Computed values

r2SCAN+U run on β-cobalt sulfate (CoSO4) finished: density ρ at T = 300 K = 3.69 g/cc, static bulk modulus B0 = 81 GPa, 0 K bulk modulus = 78 GPa, 300 K bulk modulus = 76 GPa, Cp(300 K) = 99.0 J/(mol K), specific heat capacity at 300 K = 0.638 J g⁻¹ K⁻¹; vs measured: density 3.71 g/cm³ (H0_9 type); CoSO4 (Cmcm): heat capacity 103.6 J/(mol K) (powder, 298.15 K, adiabatic calorimetry)